First-principles data

formula  symmetry  system  method  remark  result  expt.
YScC  P3m1  -  r²SCAN+rVV10  -  exfoliation energy per unit area 115.9 meV/Å^2; exfoliation energy E_exf 399 meV atom⁻¹; exfoliation energy for a more favorable stacking order 126.3 meV/Å^2; single-layer electronic density of states at the Fermi energy 0.66 per eV per atom; vacuum level shift ΔE_vac across the layer 0.41 eV  -
Sc₆Ir₅Pt  Cmmm  -  DFT-r2SCAN  -  average volume per atom 16.8 Å^3/atom  -
Fr₅PdO₂Se  P4/mmm  -  r²SCAN+rVV10  -  ħω_p 0.84 eV; Fermi-surface rms average of vF 1.66 ×10⁵ m/s; ρ0 × λ 118 ×10⁻¹⁶ Ω m²; ωp,min 0.17 eV; maximum plasma energy ħω_p 1.02 eV; resistivity–mean free path product along the best axis 79.7 ×10⁻¹⁶ Ω m²  -
La₂Ru₃Ge₅  Ibam  -  r²SCAN + spin-orbit coupling  The undoped crystal's own electrons and holes change the coefficient by 10 μV/K or more up to 10²¹ per cm³ at 300 K, up to 10²¹ at 600 K and up to 10²¹ at 900 K, and the second set's often at heavier doping and lower temperature too. Those values hang on the overlap, and on giving electrons and holes the same relaxation time. HSE06 gives these bands no gap  σ/τ at zero doping and T = 300 K 41 ×10¹⁸ per Ω m s; σ/τ at zero doping and T = 600 K 48 ×10¹⁸ per Ω m s; σ/τ at zero doping and T = 900 K 53 ×10¹⁸ per Ω m s  -
RbLi₂(NH₂)₃  Cmcm  hole carriers  r²SCAN + spin-orbit coupling  -  300 K Seebeck coefficient when doped to 1e+18 carriers per cubic centimeter 655 μV K⁻¹; 300 K Seebeck coefficient when doped to 1e+19 carriers per cubic centimeter 457 μV K⁻¹; 300 K Seebeck coefficient when doped to 1e+20 carriers per cubic centimeter 262 μV K⁻¹; 300 K Seebeck coefficient when doped to 1e+21 carriers per cubic centimeter 86 μV K⁻¹  -
LiTlBr2Cl2  P21/m  2 + 2 superlattice  PET-OMat-S+D3(BJ) (machine-learned potential)  -  average volume per atom 26.1 Å^3/atom  -
Ca₂(CN₂)F₂  P3̄m1  -  DFT-r2SCAN  -  electron eff. mass (ab plane) 0.53 m0; me*[001] 1.4 m0  -
C10H11CdNO8  P-1  -  r²SCAN+rVV10  -  stiffness matrix element C11 24.3 GPa; stiffness matrix element C12 22.1 GPa; stiffness matrix element C13 24.6 GPa; stiffness matrix element C22 58.7 GPa; stiffness matrix element C23 22.2 GPa; stiffness matrix element C33 44.4 GPa  -
In3Ga3PAs5  R3  -  DFT-r2SCAN  doubtful: the gap is so narrow that the bands may be crossed or inverted  calculated electronic band gap 0.14 eV  -
Sn₅As₆  R3m  -  RPBE  on (0001)  PZC (RPBE) 0.09 V; double-layer capacitance (RPBE) 12.3 μF/cm²  -
Cs2LiCmAt6  Fm-3m  -  r²SCAN+rVV10  -  absolute local spin moment on curium including SOC 6.67 μ_B  -
C₈H₈CuF₆N₄Sb  P1̄  -  DFT-HSE06  -  calculated electronic band gap 2.95 eV  -
LaZnSbO  P4/nmm  hydrogen in an interstitial position  r²SCAN with HSE06 band edges  -  (+/−) level relative to the valence band maximum 0.17 eV; (+/−) level's depth below the conduction band minimum 0.41 eV  -
Ag₂AsPS₄  P1  -  r²SCAN+rVV10  -  stiffness matrix element C11 41.5 GPa; stiffness matrix element C12 26.2 GPa; stiffness matrix element C13 19.6 GPa; stiffness matrix element C22 35.4 GPa; stiffness matrix element C23 18.6 GPa; stiffness matrix element C33 58.7 GPa  -
SnH₅C₂PO₃  Cc  negative charge carriers (e⁻)  HSE06 + spin-orbit coupling  -  300 K Seebeck coefficient when doped to 1e+18 carriers per cubic centimeter -571 μV K⁻¹; 300 K Seebeck coefficient when doped to 1e+19 carriers per cubic centimeter -372 μV K⁻¹; 300 K Seebeck coefficient when doped to 1e+20 carriers per cubic centimeter -176 μV K⁻¹; 300 K Seebeck coefficient when doped to 1e+21 carriers per cubic centimeter -28 μV K⁻¹  -
Cr₂Pd₉Pt  P4/mmm  -  DFT-r2SCAN  -  DOS(EF) (with SOC) 1.38 per eV per atom  -
C10H14O5  P-1  -  DFT-HSE06  -  calculated Eg^dir 4.53 eV; calculated SOC-corrected band gap 4.53 eV  -
CaMgSi  Pnma  -  B3LYP  -  average volume per atom 23.2 Å^3/atom  volume 22.68 Å³/atom (100 K, diffraction)
Ba₂Ag₂Al₃  C2/m  -  DFT-r2SCAN  -  shear modulus G 14.4 GPa; elastic modulus 38.3 GPa; Poisson ratio (ν) 0.33; ρ 4.69 g/cc; bulk modulus B 35.5 GPa; elastic anisotropy index Aᵁ 4.3  -
Na₂Bi₄O₇  P1̄  -  r²SCAN+rVV10  -  shear modulus G 11 GPa; elastic modulus 29 GPa  -
Ca2MgSbN  P4/mmm  -  r²SCAN + spin-orbit coupling  The undoped crystal's own electrons and holes change the coefficient by 10 μV/K or more up to 10¹⁹ per cm³ at 300 K, up to 10¹⁹ at 600 K and up to 10²⁰ at 900 K, and the second set's often at heavier doping and lower temperature too. Those values hang on the gap, and on giving electrons and holes the same relaxation time. r2SCAN usually makes a gap too narrow. HSE06 gives these bands a gap of 0.05 eV  Seebeck coefficient α at 300 K without doping 40 μV K⁻¹; Seebeck coefficient α at 600 K without doping 30 μV K⁻¹; Seebeck coefficient α at 900 K without doping 21 μV K⁻¹  -
A-type La₂O₃  -  -  DFT-HSE06  -  κL along the highest-κL direction (BTE, HSE06, 300 K) 3.44 W/m-K  -
InCrSbF₆  P1  -  r²SCAN+U+rVV10  -  stiffness matrix element C44 12.5 GPa; stiffness matrix element C55 11.8 GPa; stiffness matrix element C66 9.0 GPa; stiffness matrix element C14 -2.1 GPa; stiffness matrix element C15 0.2 GPa; stiffness matrix element C16 -0.2 GPa  -
IrCu₂Zn  I4̄m2  -  DFT-r2SCAN  -  ħω_p 5.49 eV; Fermi-surface rms average of vF 5.64 ×10⁵ m/s; ρ0 × λ 9.68 ×10⁻¹⁶ Ω m²; ωp,min 5.40 eV; maximum plasma energy ħω_p 5.66 eV; resistivity–mean free path product along the best axis 9.06 ×10⁻¹⁶ Ω m²  -